Calculations on Ca10Si6F (I-42m, No. 121) with DFT-r2SCAN yield a bulk modulus of 46 GPa. Calculations on monoclinic sodium nickel oxide with vdW-DF2 yield a bulk modulus of 102 GPa. In experiments on it, the bulk modulus is 119.6 GPa (monoclinic Jahn-Teller distorted layered, 290 K, high-pressure neutron powder diffraction). With DFT-PBEsol, we obtain for Zr2Rh6B (Fm-3m) a bulk modulus of 245 GPa. With DFT-r2SCAN, we obtain for V2PtC (R-3m, No. 166) a bulk modulus of 257 GPa. With r²SCAN+U, we obtain for Co3Cr4(PO4)6 (P-1, No. 2) a bulk modulus of 145 GPa. Calculations on La2Au5Al8Si2 (Cmmm, No. 65) with DFT-r2SCAN yield a bulk modulus of 109 GPa. Calculations on RuPdZn2 (Fm-3m, No. 225) with MACE-MPA-0 (machine-learned potential) yield a bulk modulus of 144 GPa. With DFT-HSE06, we obtain for Y2PdZn (P4/mmm, No. 123) a bulk modulus of 75 GPa. Calculations on Li2B2Se5 (C2/c) with DFT-r2SCAN yield a bulk modulus of 46 GPa. With DFT-r2SCAN, we obtain for BaNdGaO4 (I4mm, No. 107) a bulk modulus of 142 GPa. With DFT-r2SCAN, we obtain for Rh2Ir3 (I4/mmm, No. 139) a bulk modulus of 340 GPa. With DFT-r2SCAN, we obtain for TiNb2Mn (I4/mmm, No. 139) a bulk modulus of 176 GPa. With PET-MAD-S 1.6 (machine-learned potential), we obtain for ordered Cs1.5Rb0.5AuAs0.5P0.5 (Pm, No. 6) a bulk modulus of 18 GPa. Calculations on C10H15CaNO9P2 (P-1, No. 2) with r²SCAN+rVV10 yield a bulk modulus of 30 GPa. With DFT-r2SCAN, we obtain for RhPt5 (C2/m, No. 12) a bulk modulus of 256 GPa. Calculations on KCuSn3 (I4mm, No. 107) (no spin) with r²SCAN+rVV10 yield a bulk modulus of 49 GPa. Calculations on HfAu4 (I4/m) with DFT-r2SCAN yield a bulk modulus of 163 GPa. Calculations on Sr2Fe2OS2Cl2 (I4/mmm, No. 139) with DFT-HSE06 yield a bulk modulus of 63 GPa. With r²SCAN+U, we obtain for Li5Fe4SiO4(PO4)3 (P1, No. 1) a bulk modulus of 61 GPa. Calculations on ZrNb3C4 (R-3m) with DFT-r2SCAN yield a bulk modulus of 291 GPa. With SevenNet-l3i5 (machine-learned potential), we obtain for Mg2YLuAu4Zn4 (P2/c, No. 13) (2 + 2 superlattice) a bulk modulus of 79 GPa. Calculations on Mn3TeO8 (P1, No. 1) with r²SCAN+U yield a bulk modulus of 182 GPa. With PET-OMat-S (machine-learned potential), we obtain for OsGaIn (I4mm, No. 107) a bulk modulus of 128 GPa. Calculations on Ba3AlN3 (P21/c, No. 14) with DFT-r2SCAN yield a bulk modulus of 64 GPa.